| Element | Ionization potential (eV) |
|---|---|
| fluorine | 17.42 |
| neon | 21.56 |